Computed values

## rhombohedral Te<sub>4</sub>O<sub>9</sub> (R-3), substitutional Fe on the Te site (FeTe) (6-fold site), substitution level 1/8
DD-PBE0 results
remark: doubtful: the moment doesn't fit the electron count, so bands are partly filled on this k-mesh
computed largest energy gap near the Fermi level: 1.415 eV
computed gap between the highest occupied and lowest unoccupied levels: 0.000 eV
total magnetic moment per cell: 3 μ_B
largest single-site spin moment (m<sub>max</sub>): 2.843 μ_B

## H6Cu3NiO6Cl2 (R-3m)
GW (G₀W₀@r2SCAN) results
remark: doubtful
computed largest energy gap near the Fermi level: 3.393 eV
computed gap between the highest occupied and lowest unoccupied levels: 3.393 eV

## wurtz-stannite Cu<sub>2</sub>ZnSiS<sub>4</sub>, substitutional Br on the S site (BrS) (site 1 of 3), substitution level 1/16
B1WC results
computed largest energy gap near the Fermi level: 1.192 eV
computed gap between the highest occupied and lowest unoccupied levels: 1.192 eV
total magnetic moment per cell: 1 μ_B
largest single-site spin moment (m<sub>max</sub>): 0.253 μ_B
measured: undoped Cu2ZnSiS4 (wurtz-stannite, Pmn21): band gap = 2.99 eV (indirect, E perpendicular to c, extrapolated to 0 K)

## monoclinic ordered AgTe<sub>0.5</sub>S<sub>1.5</sub> (Cc), substitutional Se on the S site (SeS) (site 3 of 3), with 4.17% selenium
HSE06 hybrid DFT results
computed largest energy gap near the Fermi level: 2.445 eV
computed gap between the highest occupied and lowest unoccupied levels: 2.445 eV

## Cd4ZnS4Te (Imm2), neutral S vacancy (site 3 of 4), 30-atom cell
BEEF-vdW results
computed largest energy gap near the Fermi level: 0.897 eV
computed gap between the highest occupied and lowest unoccupied levels: 0.897 eV

## monoclinic Ba<sub>2</sub>Zr<sub>3</sub>O<sub>8</sub> (C2/m), substitutional Lu on the Zr site (LuZr) (site 1 of 2), substitution level 1/6
HSE06 hybrid DFT results
computed largest energy gap near the Fermi level: 4.653 eV
computed gap between the highest occupied and lowest unoccupied levels: 0.414 eV
total magnetic moment per cell: 1 μ_B
largest single-site spin moment (m<sub>max</sub>): 0.221 μ_B

## monoclinic ordered K<sub>1.5</sub>Na<sub>0.5</sub>ZnSn (Pm), neutral Zn-on-Na antisite defect (ZnNa), 32-atom host supercell
r2SCAN+D3(BJ)-ATM results
computed largest energy gap near the Fermi level: 0.212 eV
computed gap between the highest occupied and lowest unoccupied levels: 0.000 eV

## M-type YTaO<sub>4</sub>
MS0 results
computed largest energy gap near the Fermi level: 4.362 eV
computed gap between the highest occupied and lowest unoccupied levels: 4.362 eV
measured: band gap = 5.0 eV (transmittance)

## hexagonal BaTiO<sub>3</sub>
DD-RSH-CAM results
computed largest energy gap near the Fermi level: 4.380 eV
computed gap between the highest occupied and lowest unoccupied levels: 4.380 eV
measured: BaTiO3 (perovskite, P4mm): band gap = 3.3 eV (approximate)

## monoclinic SnCl<sub>2</sub> (C2/m), neutral Sn vacancy defect (VSn) (6-fold site), 27-atom host supercell
HSE06 hybrid DFT results
remark: doubtful
computed largest energy gap near the Fermi level: 2.018 eV
measured: undoped SnCl2 (Pnma): band gap = 3.9 eV

## monoclinic LaYTl<sub>2</sub>S<sub>4</sub> (P2/m), substitutional Se on the S site (SeS) (next to 2 La, 3 Tl and 1 Y), substitution level 1/16
DFT-LDA results
computed largest energy gap near the Fermi level: 1.464 eV
computed gap between the highest occupied and lowest unoccupied levels: 1.464 eV

## rhombohedral ScInO<sub>3</sub> (R3), substitutional P on the O site (PO) (site 2 of 2), substitution level 1/24
HSE06 hybrid DFT results
remark: doubtful: the cell isn't fully relaxed
computed largest energy gap near the Fermi level: 1.532 eV
computed gap between the highest occupied and lowest unoccupied levels: 1.532 eV
total magnetic moment per cell: 1 μ_B
largest single-site spin moment (m<sub>max</sub>): 0.445 μ_B